DFT results

## NbMoCN in P-3m1, 2 + 2 superlattice
r2SCAN meta-GGA results
near-Fermi-level density of states (DOS, window half-width ≈ 0.4 eV): 0.514 states/eV per atom

## ScAl3AsS3 in Immm, no. 71
optB86b-vdW results
near-Fermi-level density of states (DOS, window half-width ≈ 0.4 eV): 0.514 states/eV per atom

## ordered Zr0.5Ti0.5Zn2 in F-43m, no. 216, neutral Ti_Zr center, 24-atom host supercell
optB88-vdW results
near-Fermi-level density of states (DOS, window half-width ≈ 0.4 eV): 0.703 states/eV per atom
spin polarisation near the Fermi level: -16.28 %
total spin magnetic moment of the cell: 8.722 μB
maximum site-projected spin moment: 1.040 μB

## Nb3Te4 in P63/m, no. 176, Cu_Nb center, 1-in-12 replacement
DFT (PBEsol) results
near-Fermi-level density of states (DOS, window half-width ≈ 0.4 eV): 0.445 states/eV per atom

## Pt2Au2Cu3 in P-1, no. 2, neutral Cu_Au center, 28-atom host supercell
DFT (PBEsol) results
near-Fermi-level density of states (DOS, window half-width ≈ 0.4 eV): 0.450 states/eV per atom

## Y2Pd6Sb3 in P-62m
r²SCAN-L results
near-Fermi-level density of states (DOS, window half-width ≈ 0.4 eV): 0.443 states/eV per atom

## Fe5GaP in P4/mmm, no. 123
r2SCAN meta-GGA results
near-Fermi-level density of states (DOS, window half-width ≈ 0.4 eV): 0.558 states/eV per atom
spin polarisation near the Fermi level: -15.72 %
maximum site-projected spin moment: 2.632 μB

## MnFe11Pt4Pd2Ni2 in I4mm, no. 107
BEEF-vdW results
near-Fermi-level density of states (DOS, window half-width ≈ 0.4 eV): 0.928 states/eV per atom
spin polarisation near the Fermi level: -29.46 %
maximum site-projected spin moment: 2.918 μB

## Fe4AlGaB4 in C2/m, no. 12
DFT-LDA results
near-Fermi-level density of states (DOS, window half-width ≈ 0.4 eV): 0.440 states/eV per atom
spin polarisation near the Fermi level: -13.82 %
maximum site-projected spin moment: 1.420 μB

## Hf2TiNi4Ge4 in Immm, no. 71, uniaxially strained by +0.8% along [010]
SG4 results
near-Fermi-level density of states (DOS, window half-width ≈ 0.4 eV): 0.453 states/eV per atom
E(ε) − E(0): 0.489 meV atom⁻¹
uniaxial stress (tension positive): 1.590 GPa

## LiZrCoPb in P4222, no. 93
HSE12 results
near-Fermi-level density of states (DOS, window half-width ≈ 0.4 eV): 0.285 states/eV per atom
spin polarisation near the Fermi level: 10.62 %
maximum site-projected spin moment: 1.905 μB

## LaRhBC in P4/nmm, no. 129
rev-vdW-DF2 results
near-Fermi-level density of states (DOS, window half-width ≈ 0.4 eV): 0.645 states/eV per atom

## LaY2Fe9 in R-3m, no. 166, neutral v_Fe center (site 1 of 3), 36-atom host supercell
DFT (PBEsol) results
near-Fermi-level density of states (DOS, window half-width ≈ 0.4 eV): 1.153 states/eV per atom
spin polarisation near the Fermi level: -25.50 %
total spin magnetic moment of the cell: 45.76 μB
maximum site-projected spin moment: 2.235 μB

## YSc3C2S2 in P3m1, no. 156, As_S center (next to 3 Sc and 3 Y), 25% As doping
DFT (PBEsol) results
near-Fermi-level density of states (DOS, window half-width ≈ 0.4 eV): 0.151 states/eV per atom

## LaPt2Ag2 in Fmmm
optPBE-vdW results
near-Fermi-level density of states (DOS, window half-width ≈ 0.4 eV): 0.386 states/eV per atom
maximum phonon frequency at Γ (simulation cell): 179.2 cm⁻¹

## ScB4 in P4/mbm, Zr substituting for Sc, 1 in 8
HSE06 hybrid DFT results
near-Fermi-level density of states (DOS, window half-width ≈ 0.4 eV): 0.103 states/eV per atom

## Co2FeAl in Fm-3m
HSE06 hybrid DFT results
near-Fermi-level density of states (DOS, window half-width ≈ 0.4 eV): 0.488 states/eV per atom
spin polarisation near the Fermi level: -43.57 %
maximum site-projected spin moment: 3.171 μB
experimental value: CoFe0.5Al0.5 (Pm-3m): ordered moment = 2.68 μB (film, 10 nm, for Fe, 300 K, XMCD sum rules)

## PtAu2Zn in P4mm, Al substituting for Zn, 1 in 8
DFT (PBEsol) results
near-Fermi-level density of states (DOS, window half-width ≈ 0.4 eV): 0.309 states/eV per atom

## Hf2RhAl3 in R-3m, no. 166, neutral Al_Rh center, 24-atom host supercell
HSE06 hybrid DFT results
near-Fermi-level density of states (DOS, window half-width ≈ 0.4 eV): 0.522 states/eV per atom

## Hf2TiV6Mn3 in Immm, no. 71
r2SCAN meta-GGA results
near-Fermi-level density of states (DOS, window half-width ≈ 0.4 eV): 0.977 states/eV per atom
maximum phonon frequency at Γ (simulation cell): 301.1 cm⁻¹
E_mix (ref. TiV2Mn and HfV2Mn, both Immm): 4.127 meV atom⁻¹

## tungsten(IV) oxide in I41/a, no. 88
optPBE-vdW results
near-Fermi-level density of states (DOS, window half-width ≈ 0.4 eV): 0.229 states/eV per atom

## TaCo2Al in Fm-3m, no. 225, Pb_Al center, 1-in-8 replacement
r2SCAN meta-GGA results
near-Fermi-level density of states (DOS, window half-width ≈ 0.4 eV): 0.184 states/eV per atom
spin polarisation near the Fermi level: 97.35 %
total spin magnetic moment of the cell: 17 μB
maximum site-projected spin moment: 1.228 μB

## Y4Pt4GaSn in P4/m, no. 83
r2SCAN meta-GGA results
near-Fermi-level density of states (DOS, window half-width ≈ 0.4 eV): 0.545 states/eV per atom

## W3ZrS7Te in P3m1, no. 156, at 4 GPa
DFT-LDA results
remark: doubtful: the average over energy may be far from the value at the Fermi level itself, and can even change the other way
near-Fermi-level density of states (DOS, window half-width ≈ 0.4 eV): 0.158 states/eV per atom